Formula  Space group  System  Theory  Volume [Å^3/atom]  measured
Cs2LiCrH6  P-3m1  spins alternating (0001) planes  DFT-r2SCAN  17.0  -
Be4SiP4  P-43m  -  DFT-r2SCAN  14.6  -
AuTeCl8  P-1  -  r2SCAN+rVV10  27.8  -
zinc blende MgTe  -  -  HSE06+D3  32.1  MgTe (P63mc): volume = 32.42 Å³/atom (diffraction)